DFT results

Q: What does r2SCAN give for trigonal LiZnAlF6 (space group P-31c)?
A: The self-trapping energy of the hole polaron is 1.45 eV.

As measured, ZnO (P63mc) has a = 3.249, c = 5.207 Å (wurtzite, 298 K, natural zincite) and a density of 5.6 g/cm³ (zincite).
Task: estimate the PBEsol result for B4 zinc oxide.
Answer: unit-cell edge length a 3.231 Å, lattice constant c 5.216 Å, density 5.730 g/cc and ⟨d_NN⟩ 1.970 Å

Experiment gives PtO2 (phase not stated) a density of 10200 kg/m³ (298 K).
Q: What does r2SCAN give for rhombohedral platinum dioxide (space group R-3m)?
A: The density is 10.30 g/cc, the decomposition energy (negative if stable) is 52 meV per atom and the E_coh is 4.33 eV per atom.

Q: What does r2SCAN+rVV10 give for Cs2Te5 (space group Cmcm)?
A: The net spin moment is 0.00 Bohr magnetons per atom.

Q: What does r2SCAN give for rhombohedral RhIrCu2 (space group R-3m)?
A: The E_form is 0.03 eV per atom.

Q: What does r2SCAN give for rhombohedral ScHf2Nb2N4 (space group R-3m)?
A: The E_form is -1.66 eV per atom.

Task: estimate the PBE+D3 result for cubic BAs (space group F-43m) (+0.75% biaxial strain in the (001) plane).
Answer: strain-induced change in total energy 1.408 meV per atom and average in-plane stress (tensile positive) 2.214 GPa

Task: estimate the learned potential, on a structure that it relaxed and DFT didn't result for the (100) surface of LaPt2Ge2 (space group P4/nmm).
Answer: C adsorption energy from a machine-learned potential (structure relaxed with the same potential) 2.79 eV, energy of adsorption of CH3 from a machine-learning force field (MLFF) at the MLFF-relaxed geometry 0.49 eV and MLP-predicted E_ad of C minus that of CH3 on the MLP-relaxed structure 2.30 eV

Task: estimate the DD-r2SCANH result for monoclinic magnesium hydrogen sulfate (space group P2_1/c).
Answer: computed band gap E_g 11.08 eV

Experimentally, unstrained LiI (Fm-3m) has a volume of 27.00 Å³/atom (diffraction).
Q: What does PBEsol give for rocksalt lithium iodide (-0.75% biaxial strain in the (001) plane)?
A: The atomic volume is 25.4 A^3/atom.

Q: What does r2SCAN give for cubic Hf6Co8Be15 (space group Fm-3m)?
A: The E_form is -0.28 eV per atom.

Experimentally, KCl (Fm-3m) has a volume of 31.15 Å³/atom (diffraction).
Task: estimate the PBE+D3(BJ) result for rocksalt potassium chloride (space group Fm-3m).
Answer: atomic volume 31.0 A^3/atom

Task: estimate the BLYP result for CsCl-type cobalt aluminide (+0.75% biaxial strain in the (111) plane).
Answer: N(E) within ~0.2 eV of E_F 0.492 states/eV per atom, average electron speed at the Fermi level 2.951 10⁵ m/s, direction-averaged ω_p 3.917 eV, ħω_p,ab 3.908 eV, free-carrier plasma energy in the c direction 3.936 eV and product of resistivity and electron mean free path, averaged over directions 17.15 10⁻¹⁶ Ω m²

Q: What does PBE give for triclinic zinc telluride (space group P-1)?
A: The net spin moment is 0.00 Bohr magnetons per atom.

Q: What does r2SCAN give for tetragonal LiBiCl4 (space group I4_1/a)?
A: The computed smallest valence-to-conduction band separation at the same k-point is 3.99 eV.

Task: estimate the r2SCAN result for rhombohedral Li2AlReO6 (space group R3).
Answer: E_form -2.30 eV per atom

Q: What does r2SCAN+D3(BJ) give for a sheet of BiSbSeTe2 (two layers, turned 180°, Te over Sb) (remark: doubtful)?
A: The EA is 4.37 eV.

Task: estimate the PET-OMAD-S (machine-learned potential) result for HfTiB4 (space group Pmmm).
Answer: Voigt–Reuss–Hill shear modulus 222.1 GPa, isotropic Young's modulus in the Voigt–Reuss–Hill (VRH) scheme 506.4 GPa, ω_max(Γ) of the simulation cell 883.1 cm^-1, alloy formation enthalpy from the P6/mmm parent compounds TiB2 and HfB2 21.76 meV per atom, isotropic Poisson ratio (VRH) 0.140 and isotropic aggregate V_P 8.050 km s⁻¹

Q: What does r2SCAN give for tetragonal Ag2BaHg2O4 (space group P4/nbm)?
A: The shear modulus of elasticity is 20 GPa and the Young's modulus (Y) is 54 GPa.

Q: What does phonons alone in r2SCAN, at 300 K give for cubic ScRhPtZn (space group F-43m)?
A: The electronic mean free path ℓ at T = 300 K calculated with r²SCAN is 18.2 nm.

Q: What does PBEsol give for the (001) facet of C54 titanium disilicide (space group Fddd) (6.4 Å film)?
A: The specific surface energy is 2.13 J/m^2.

In experiments on LaI (P63/mmc), a = 3.929, c = 9.712 Å (diffraction).
Q: What does PBEsol give for LaI (space group P63/mmc)?
A: The unit-cell edge length a is 3.908 Å, the lattice constant c is 9.456 Å, the density is 7.057 g/cc and the ⟨d_NN⟩ is 3.268 Å.

Task: estimate the PBEsol with the coupling to phonons result for tetragonal Ti2Be (space group I4/mcm).
Answer: γ 4.85 mJ/(mol K²)

Q: What does r2SCAN give for tetragonal CaLaW4Si4C2 (space group P4/mmm) (no spin)?
A: The density is 9.01 g/cc, the E_coh is 6.32 eV per atom and the total density of states (TDOS) at E_F is 0.31 per eV per atom.

Experimentally, CsCdF3 (Pm-3m) has a shear modulus of 28.5 GPa (single crystal), a C11 of 107.8 GPa (elastic wave velocities), a C12 of 40.5 GPa (elastic wave velocities), a C44 of 25 GPa (elastic wave velocities) and a Poisson's ratio of 0.307 (cubic perovskite, 298 K, Hill average of single-crystal elastic constants, ultrasonic pulse).
Q: What does PET-OMAD-S (machine-learned potential) give for cubic perovskite cesium cadmium fluoride (space group Pm-3m)?
A: The Voigt–Reuss–Hill shear modulus is 25.78 GPa, the isotropic Young's modulus in the Voigt–Reuss–Hill (VRH) scheme is 67.85 GPa, the elastic constant C11 is 109.6 GPa, the elastic constant C12 is 37.47 GPa, the elastic constant C44 is 20.54 GPa and the isotropic Poisson ratio (VRH) is 0.316.

In experiments on Al0.25Ga0.75N (alloy, amorphous), the optical gap is 4.1 eV (film, from transmission cutoff near 300 nm, UV-visible transmission).
Task: estimate the PBEsol0 result for a neutral Ga vacancy (site 2 of 3) in AlGa3N4 (space group P3m1) (32-atom cell) (remark: doubtful: the moment doesn't fit the electron count, so bands are partly filled on this k-mesh).
Answer: computed widest DOS gap near the Fermi level E_F 1.940 eV, computed energy separation between the highest filled and lowest empty states 0.000 eV, total spin moment per cell 1.5 Bohr magnetons and largest single-site spin moment (m_max) 0.588 Bohr magnetons

Q: What does VASP (PBEsol with hybrid band edges) give for niobium-doped WS2 containing 17 mol% WSe2, with a dopant concentration of 10^20.49 cm⁻³, grown at 1100 °C and anion share 0.9?
A: The log10 p (cm^-3) is 20.49 and the dopant supersaturation is -0.0697 eV.

Q: What does CHGNet 0.3.0 (machine-learned potential) give for cubic silver tantalate (-3% biaxial strain in the (001) plane, other dimensions held)?
A: The lowest q = 0 optical phonon frequency ν_opt (minus sign if imaginary) is -196.6 cm^-1.

Q: What does r2SCAN, for the best-conducting or the mean polarisation give for orthorhombic LuPt (space group Pnma) (remark: above a zero of ε1 at 2.18 eV that is too damped to count)?
A: The lowest plasmon resonance energy (max-conductivity or avg. polarization) is 13.75 eV.

Task: estimate the r2SCAN result for cubic lithium aluminum disulfide (space group F-43m).
Answer: density 2.08 g/cc, decomposition energy (negative if stable) 182 meV per atom and E_coh 4.06 eV per atom

Task: estimate the r2SCAN+U result for monoclinic MgVSi2O6 (space group C2/c).
Answer: computed smallest valence-to-conduction band separation at the same k-point 2.22 eV

Q: What does r2SCAN give for beta-tin (space group I4_1/amd)?
A: The basal-plane resistivity scaling figure of merit (ρ_0λ) is 8.215 10⁻¹⁶ Ω m² and the ρ_0λ along c is 9.380 10⁻¹⁶ Ω m².